Formula & Space group & Case & Theory & Remark & Mean atomic volume [Å³/atom] & lab value \\
\hline
LiAgTc$_2$O$_8$ & P-3m1 & - & r2SCAN & - & 15 & - \\
Hf$_4$VS$_8$Te$_2$ & P3m1 & - & rVV10 & - & 24 & - \\
cesium auride oxide & Pm-3m & - & PBEsol & - & 38 & Cs3AuO (P63/mmc): volume 37.49 Å³/atom (diffraction) \\
palladium diphosphide & C2/c & - & PET-OMAD-S (machine-learned potential) & - & 16 & - \\
Sc$_6$As$_3$TeSe$_2$ & C2/m & - & mBEEF & - & 22 & - \\
Sr$_8$BiSb$_3$Se$_2$ & C2 & - & r²SCAN+rVV10 & - & 34 & - \\
ordered ZrWAl$_{0.75}$Ga$_{0.25}$ & Amm2 & - & r2SCAN & - & 18 & - \\
Cs2Hg2S3 & C2/m & - & HSE06 & - & 33 & - \\
Ag$_3$CoBr$_2$Cl$_6$ & P-1 & - & r²SCAN+U & - & 25 & - \\
CaCd$_3$O$_4$ & Cmmm & - & r²SCAN+rVV10 & - & 13 & - \\
LiLuS$_2$ & R-3m & biaxially strained by -3% in the (0001) plane & LDA & - & 17 & - \\
Y2Pt & Cmc21 & - & r2SCAN & - & 26 & - \\
RhCo$_2$Pt$_2$Al$_5$ & P4/mmm & - & PBEsol & - & 13 & - \\
Zr$_3$Ti$_3$AgIn & R3 & - & SevenNet-l3i5 (machine-learned potential) & - & 20 & - \\
Mg1.762Ni0.238Si & Fm-3m & random alloy & r2SCAN & The cell didn't keep the structure that is given, since its atoms moved up to 1.0 Å from their sites, so its values are those of a distorted form & 20 & - \\
InGa2AlSb4 & Pmm2 & - & SCAN & - & 30 & - \\